| Crystal | Space group | System | Method | Remark | Result | experimental value |
|---|---|---|---|---|---|---|
| ZrTa2N | P4/nmm | - | HSE | - | DOS within ~0.4 eV of EF 0.466 states/eV per atom | - |
| HfMoSn4 | No. 140 | - | r²SCAN | - | N(EF) 0.17 per eV per atom | - |
| Si (silicon) | - | Al diffusing interstitially, q = +1 | r²SCAN | - | Em (along [1 0 -1] and possibly other directions) 1.31 eV | - |
| Ca4HgCl8 | No. 12 | - | r2SCAN+rVV10 | - | calculated minimum direct energy gap 4.08 eV; bandgap calculated with spin–orbit coupling (SOC) 3.98 eV | - |
| BeTe(110) (F-43m) on top of AgGaTe2(101) (I-42d) | - | - | r2SCAN+rVV10 | - | ideal work of separation (W_sep) 0.23 J m⁻²; shortest interatomic distance across the interface 2.49 Å; interfacial dipole energy -0.09 eV | - |
| Sr5In3 | No. 140 | - | r²SCAN | - | volumetric mass density 4.09 g/cm3; formation energy ΔEcp relative to the most competing phases 10 meV per atom; cohesive energy Ec 2.48 eV/atom; DOS at the Fermi level 0.72 per eV per atom | - |
| LaPd2Al8 | No. 12 | - | r²SCAN | - | electric field gradient (EFG) Vzz at lanthanum nuclei 4.02 ×10²¹ V/m²; La-site field-gradient asymmetry parameter 0.09; magnitude of CQ(La) 20.0 MHz; La NQR frequency ν_NQR (highest line) 4.29 MHz; electric field gradient (EFG) Vzz at palladium nuclei -1.38 ×10²¹ V/m²; Pd-site field-gradient asymmetry parameter 0.98 | - |
| Mn2.5V2.5SiB2 | No. 140 | substitutionally disordered alloy | r²SCAN | - | E_form -0.54 eV/atom | - |
| beta-tin | - | under biaxial strain of +2% in the (110) plane | DFT-LDA | without LO-TO splitting | ω_max(Γ) 132 cm-1 | unstrained Sn (beta-Sn, body-centred tetragonal, I41/amd): highest zone-centre phonon = 125.1 cm⁻¹ (300 K, Raman scattering) |
| ordered VBr1.5Cl1.5 | No. 1 | - | r2SCAN+U+rVV10 | - | hole effective mass along a 2.1 mₑ; hole effective mass at 9° from the b axis 23 mₑ; hole mass 9° off the ab-plane normal 36 mₑ | - |
| ordered Ba0.5Sr0.5CrO4 | No. 148 | - | r²SCAN | - | magnitude of CQ(Sr) 1.44 MHz; Sr NQR frequency ν_NQR (highest line) 0.241 MHz; electric field gradient (EFG) Vzz at chromium nuclei 1.22 ×10²¹ V/m²; Cr-site field-gradient asymmetry parameter 0.00; magnitude of CQ(Cr) 4.42 MHz; Cr NQR frequency ν_NQR (highest line) 2.21 MHz | - |
| Ti6CuBi2 | No. 189 | - | r2SCAN+SOC | - | m_orb(Cu) for M ∥ [210] 0.004 μB; Cu orbital moment for magnetization along the b axis 0.004 μB | - |
| BiAuOS | C2/m | - | HSE06+SOC | - | intrinsic Seebeck coefficient at 300 K with DOS scattering -88 uV/K; intrinsic Seebeck coefficient at 600 K with DOS scattering -83 uV/K; intrinsic Seebeck coefficient at 900 K with DOS scattering -79 uV/K | - |
| PbBr2(001) (Pnma) on an YSF(0001) (P63/mmc) substrate | - | - | r2SCAN+rVV10 with HSE06 band edges | - | VBM of PbBr2 relative to YSF -0.130 eV; CBM of PbBr2 relative to YSF -0.151 eV | - |
| Mo4IrRhNi2 | No. 123 | - | HSE | - | atomic volume 13.6 A^3/atom | - |
| Ti3IrCu2 | Cmmm | - | r²SCAN | - | partial DOS of Ti 3d states at EF per eV and Ti atom 1.06; partial DOS of Ir 5d states at EF per eV and Ir atom 0.26; partial DOS of Cu 3d states at EF per eV and Cu atom 0.17 | - |
| Ti2Ni2In | No. 136 | - | r²SCAN | - | bulk modulus B0 151 GPa | - |
| SrMgF4 (strontium magnesium fluoride) | No. 63 | - | r²SCAN | has imaginary modes | minimum phonon frequency (negative if imaginary) -112 cm-1; high-frequency edge of the phonon DOS 653 cm-1; highest long-wavelength LO phonon frequency ωLO 653 cm-1 | - |
| VMnB | No. 189 | - | r²SCAN | - | real dielectric function ε1(633 nm) 10; imaginary permittivity ε″ at 633 nm 37 | - |
| defect chalcopyrite CdAl2Te4 | No. 82 | v_{Cd} center | HSE | further charges may be stable | E(2+/0) - E_VBM 0.16 eV; E_CBM - E(2+/0) 2.42 eV; E(0/-) - E_VBM 0.56 eV; E_CBM - E(0/-) 2.01 eV; E(-/2-) - E_VBM 0.90 eV; E_CBM - E(-/2-) 1.67 eV | - |
| ordered CdS0.2Se0.4Te0.4 (010) | No. 8 | d_slab = 6.6 Å | PBEsol+D3 | - | surface ionization potential 5.53 eV | - |
| HfPd6Au | No. 123 | - | r²SCAN | - | single-crystal elastic constant C11 277 GPa; single-crystal elastic constant C12 104 GPa; single-crystal elastic constant C13 164 GPa; single-crystal elastic constant C33 232 GPa; single-crystal elastic constant C44 91.6 GPa; single-crystal elastic constant C66 31.7 GPa | - |
| palmierite-type potassium strontium sulfate | - | - | r²SCAN | - | occupation n_3p per K atom 6.0; band center ε_3p − E_VBM of occupied K states -10.94 eV; occupation n_3p per S atom 1.2; band center ε_3p − E_VBM of occupied S states -5.73 eV; occupation n_2p per O atom 5.0; band center ε_2p − E_VBM of occupied O states -2.46 eV | - |
| ZnTe(110) (F-43m) on an InP(110) (F-43m) substrate | - | - | r2SCAN+rVV10 with HSE06 band edges | - | VBM of ZnTe relative to InP 0.290 eV; CBM of ZnTe relative to InP 0.942 eV | - |
| NiRuIn2 | P4/mmm | - | r²SCAN | - | reflectance at 450 nm 42 %; reflectance at 550 nm 47 %; reflectance at 633 nm 51 %; reflectance at 650 nm 53 % | - |
| L10 NiFe | P4/mmm | - | r²SCAN | - | DOS within ~0.4 eV of EF 0.623 states/eV per atom; electron spin polarization in an energy window around EF -57.16 %; shear modulus (VRH average) 80.16 GPa; polycrystalline Young's modulus (Hill) 211.2 GPa; second-order elastic constant C11 343.3 GPa; second-order elastic constant C12 71.71 GPa | - |
| CaZrN2 | R-3m | - | r2SCAN+SOC | The undoped crystal's own electrons and holes change the coefficient by 10 μV/K or more up to 10¹⁸ per cm³ at 900 K, and the second set's often at heavier doping and lower temperature too. Those values hang on the gap, and on giving electrons and holes the same relaxation time. r2SCAN usually makes a gap too narrow. HSE06 gives these bands a gap of 1.38 eV | intrinsic Seebeck coefficient at 600 K with DOS scattering -241 uV/K; intrinsic Seebeck coefficient at 900 K with DOS scattering -230 uV/K | - |
| BaMg3(CO3)4 | R32 | at 600 K | r²SCAN | - | ω at 50% κph accumulation 79 cm-1; ω at 90% κph accumulation 284 cm-1 | - |
| LaPd2In (10-12) | No. 194 | outermost layer Pd, subsurface LaPd | r²SCAN | - | γ_surf 1.04 J m⁻² | - |
| Y2Te2S | No. 71 | - | r2SCAN+rVV10 | - | volumetric mass density 5.01 g/cm3; formation energy ΔEcp relative to the most competing phases 70 meV per atom; cohesive energy Ec 5.22 eV/atom | - |
| Hf3TaS2Se6 | P2/m | sheet, 1 layer | r2SCAN+D3(BJ) | - | E_form -1.36 eV/atom | - |
| Nb5Ni | No. 65 | under biaxial strain of -2% in the (001) plane | MACE-MPA-0 (machine-learned potential) | - | frequency of the lowest Γ-point optical mode (negative values denote imaginary frequencies) 97.11 cm-1 | - |